{"compound": "Sc9Al3O2", "space_group": "P-3m1", "system": "-3.6% uniaxial strain along [11-20]", "method": "rMS-RPBEl", "remark": "doubtful: the average over energy may be far from the value at the Fermi level itself, and can even change the other way", "DOS within ~0.4 eV of EF [states/eV per atom]": 0.836}
{"compound": "Mo₂InGaO₈", "space_group": "Imm2", "system": "5 GPa", "method": "PBEsol", "DOS within ~0.4 eV of EF [states/eV per atom]": 0.385, "spin polarization near EF [%]": 35.17, "maximum local spin moment [μB]": 0.934}
{"compound": "TaMo₃S₇Te", "space_group": "P3m1", "method": "r²SCAN", "DOS within ~0.4 eV of EF [states/eV per atom]": 0.213}
{"compound": "Sn₃TeSe₃", "space_group": "P2₁/m", "method": "HSE06", "DOS within ~0.4 eV of EF [states/eV per atom]": 0.288}
{"compound": "CaAg₂", "space_group": "P6/mmm", "method": "MS2", "DOS within ~0.4 eV of EF [states/eV per atom]": 0.390}
{"compound": "La₂RhCo₃As₄", "space_group": "C222", "system": "As-site Ga (site 1 of 3), on 1 of 12 sublattice sites", "method": "r²SCAN", "DOS within ~0.4 eV of EF [states/eV per atom]": 0.595, "spin polarization near EF [%]": -0.01, "net magnetic moment of the simulation cell (spin only) [μB]": 3.861, "maximum local spin moment [μB]": 1.413}
{"compound": "ikunolite (Bi₄S₃)", "method": "HSE12", "DOS within ~0.4 eV of EF [states/eV per atom]": 0.122}
{"compound": "MgCd₂Sn₂Se₅", "space_group": "R3m", "system": "ordered R3m structure with 30% unlike-atom pairs", "method": "optPBE-vdW", "DOS within ~0.4 eV of EF [states/eV per atom]": 0.071}
{"compound": "Ta₂NbWSi₈", "space_group": "P2/m", "system": "Ta-site Hf (site 2 of 2), on 1 of 8 sublattice sites", "method": "HSE06", "remark": "doubtful", "DOS within ~0.4 eV of EF [states/eV per atom]": 0.210}
{"compound": "body-centered tetragonal In", "method": "HISS", "DOS within ~0.4 eV of EF [states/eV per atom]": 0.403}
{"compound": "Y8AuGe5", "space_group": "I-4", "system": "neutral Au-on-Ge antisite (site 1 of 2), 28-atom cell", "method": "r²SCAN", "DOS within ~0.4 eV of EF [states/eV per atom]": 0.636}
{"compound": "MnPt", "space_group": "P4/mmm", "method": "HSE06", "DOS within ~0.4 eV of EF [states/eV per atom]": 0.241, "Γ-point frequency of the computational cell's topmost phonon branch [cm^-1]": 226.8, "maximum local spin moment [μB]": 4.406, "experiment": "ordered moment = 4.3 μB (powder, for Mn, 295 K, neutron diffraction)"}